Simulation summary

Compound & Symmetry & Case & Functional & Remark & Result & measured \\
\hline
NaHoSnGeTe4 & P2/m, no. 10 & - & r²SCAN+rVV10 & 4f moments left out & magnetic moment 0.00 μB per atom & - \\
Li2Au5Cd & I4/mmm, no. 139 & - & r2SCAN & - & colour CIELAB (L*) 87; colour CIELAB (a*) 7; colour CIELAB (b*) 10; colour CIELAB (C*) 12 & - \\
YScWO6 & P-31c & electrons & HSE06 + SOC & - & Seebeck coefficient at 600 K (doping 1e+18 per cm³) -784 μV/K; Seebeck coefficient at 600 K (doping 1e+19 per cm³) -586 μV/K; Seebeck coefficient at 600 K (doping 1e+20 per cm³) -388 μV/K; Seebeck coefficient at 600 K (doping 1e+21 per cm³) -195 μV/K & - \\
NbB (001) (Cmcm) deposited on SrCuAs (10-10) (P63/mmc) & - & - & r²SCAN+rVV10 with HSE06 band edges & this method failed a lab check: a barrier's change between two metals on one substrate & electron barrier 0.54 eV; hole barrier -0.02 eV & - \\
Cu2HgSiSe4 (010) (Pmn21)/CeO2 (111) (Fm-3m) heterojunction & - & - & r²SCAN+rVV10 with HSE06 band edges & - & valence offset (film less substrate) 2.01 eV; conduction offset (film less substrate) -0.42 eV & - \\
silver fluoride(111) surface & Pm-3m, no. 221 & top layer half a layer of Ag, then F & r2SCAN & - & tensile surface stress averaged over directions 0.2 N/m & - \\
Ba2RhVO6 & Fm-3m, no. 225 & - & LDA & - & lowest optical phonon at the zone centre (negative if imaginary) 138.3 cm⁻¹ & - \\
alpha-alumina & R-3c, no. 167 & - & r²SCANh & - & isotropic shear modulus 169 GPa; isotropic Young's modulus 418 GPa; isotropic Poisson's ratio 0.235; elastic constant C11 513 GPa; elastic constant C12 168 GPa; elastic constant C13 123 GPa & shear modulus 159 GPa (α (corundum), ceramic, 99.9% pure), Young's modulus 370 GPa (sapphire, single crystal), Poisson's ratio 0.27 (sapphire, 293 K), C11 497 GPa (trigonal, single crystal, 298 K, adiabatic), C12 163.6 GPa (sapphire, single crystal, 298 K, resonance), C13 111 GPa (trigonal, single crystal, 298 K, adiabatic) \\
forsterite (Mg2SiO4) & Pnma & - & HSEsol & - & calculated least direct gap 6.71 eV & optical gap 8.4 eV (optical absorption and reflectivity) \\
uranyl metaborate & C2/c, no. 15 & hole transport & HSE06 + SOC & - & Seebeck coefficient at 600 K (doping 1e+18 per cm³) 770 μV/K; Seebeck coefficient at 600 K (doping 1e+19 per cm³) 571 μV/K; Seebeck coefficient at 600 K (doping 1e+20 per cm³) 374 μV/K; Seebeck coefficient at 600 K (doping 1e+21 per cm³) 182 μV/K & - \\
BaNb4O11 & P6322 & - & HSE06 & - & calculated least direct gap 4.30 eV; calculated band gap with spin-orbit coupling 4.08 eV & - \\
amorphous Si17.8B15.7P2.1O64.4 & - & - & r²SCAN+rVV10 & a learned potential made the glass & harmonic heat capacity (100 K) 0.294 J/(g K); harmonic heat capacity (150 K) 0.441 J/(g K); harmonic heat capacity (200 K) 0.571 J/(g K); harmonic heat capacity (250 K) 0.684 J/(g K); harmonic heat capacity (300 K) 0.782 J/(g K); harmonic heat capacity (400 K) 0.939 J/(g K) & - \\
cubic holmium dihydride & - & neutral missing Ho atom, Ho-rich chemical potentials & r2SCAN & - & unrelaxed formation energy 4.02 eV & - \\
Ta5SeS & I4mm & - & phonons alone in PBEsol, at 300 K & - & mean free path of electrons at 300 K 8.5 nm & - \\
Ag2GeTeS2 & Imm2, no. 44 & S-on-Ge antisite & r²SCAN+rVV10 with HSE06 band edges & - & zero phonon line (hole capture at charge -1) 0.83 eV; relaxation energy (hole capture at charge -1) 0.12 eV; emission peak if radiative (hole capture at charge -1) 0.70 eV; emission width at 300 K (hole capture at charge -1) 0.19 eV & - \\
BaAgP & I41md, no. 109 & - & r²SCAN+rVV10 & - & volume 25.7 Å³ per atom & BaAgP (P63/mmc): volume 25.76 Å³/atom (diffraction) \\
Y2Ni4Ga3Si & P-4m2, no. 115 & - & r2SCAN & - & magnetic moment 0.06 μB per atom & - \\
Ti5Sb3P & P63/mcm & - & r2SCAN & - & unscreened plasma energy of free electrons 2.69 eV; least unscreened plasma energy over polarisations 2.54 eV; lowest plasmon 18.25 eV; plasmonic quality −ε1/ε2 at 633 nm 0.03; sunlight absorbed by an opaque piece 45 %; daylight through a 10 nm film 29 % & - \\
monolayer ZrSe3/Td-WTe2 interface & - & - & r²SCAN+rVV10 & - & unrelaxed work of separation 0.272 J/m²; spacing 3.439 Å; work function of the contact 4.709 eV; change of vacuum level on adding the sheet 0.200 eV & - \\
NbS2Cl2 & C2/m, no. 12 & - & rVV10 & - & formation energy -1.16 eV per atom & - \\
C6H8N10O10 & P-1 & - & r²SCAN+rVV10 & - & shear modulus 11.9 GPa; Young's modulus 30.4 GPa; Poisson ratio 0.28; density 1.92 g/cm³; hydrostatic bulk modulus 18.9 GPa; universal anisotropy index 3.0 & - \\
Ba3SrIr2O9 & P-3m1, no. 164 & - & r2SCAN & - & magnetisation 0.21 T; spin polarisation at Fermi level -100 % & - \\
La3Ir(001) surface & Pnma, no. 62 & - & r2SCAN & - & work function 2.95 eV & - \\
Rh5PtIn6 & Cmmm, no. 65 & - & r2SCAN & metallic, and in good metals electrons carry most of the heat & bulk over shear modulus 2.68; longitudinal sound speed 4.67 km/s; transverse sound speed 2.33 km/s; mean sound speed 2.62 km/s; Debye temperature 305 K; minimum lattice thermal conductivity 0.80 W/(m K) & - \\
Ag2Pb2NpO6 & C2/m, no. 12 & - & r2SCAN & - & electron density of states mass 2.3 m_e; effective density of conduction states at 300 K 9e+19 per cm³; distance to the next conduction band of its spin 0.04 eV; distance to the conduction bottom of the other spin 0.16 eV; hole density of states mass 17 m_e; effective density of valence states at 300 K 1.8e+21 per cm³ & - \\
Al17O21N3 & P1, no. 1 & - & HSE06 & - & calculated least direct gap 5.89 eV; calculated band gap with spin-orbit coupling 5.87 eV & - \\
Tl3PbPu2S6 & C2/m, no. 12 & - & r²SCAN+rVV10 & - & mean Bader charge (Tl) 0.60 e; mean Bader charge (Pb) 1.05 e; mean Bader charge (Pu) 1.89 e; mean Bader charge (S) -1.11 e & - \\
Na4CrO4 & P-1, no. 2 & - & r²SCAN+U & - & magnetisation 0.19 T & - \\
Ga3AlPAs3 & R3m, no. 160 & +2.4% equibiaxial strain in (11-20) & r²SCAN+rVV10 & - & energy relative to the unstrained cell 13.18 meV/atom; mean in-plane stress, positive in tension 3.891 GPa & - \\
YCuSe2 & P2/m, no. 10 & Cu self-interstitial & r²SCAN with HSE06 band edges & - & transition level above valence band (+1/0) 1.58 eV; transition level below conduction band (+1/0) 0.02 eV & - \\
FeCo4Al3 & P4/mmm, no. 123 & fixed FeCo4Ga3 cell & r2SCAN & - & lowest optical phonon at the zone centre (negative if imaginary) 124.5 cm⁻¹ & - \\
beta-RbSmMo2O8 & - & Mo-site Nb & r²SCAN with HSE06 band edges & further charges may be stable & zero phonon line (electron capture at charge 0) 3.64 eV; relaxation energy (electron capture at charge 0) 1.26 eV; mean phonon energy (electron capture at charge 0) 56 meV; lower bound on the Huang Rhys factor (electron capture at charge 0) 22.5; classical barrier to nonradiative capture (electron capture at charge 0) 1.12 eV; emission peak if radiative (electron capture at charge 0) 2.38 eV & - \\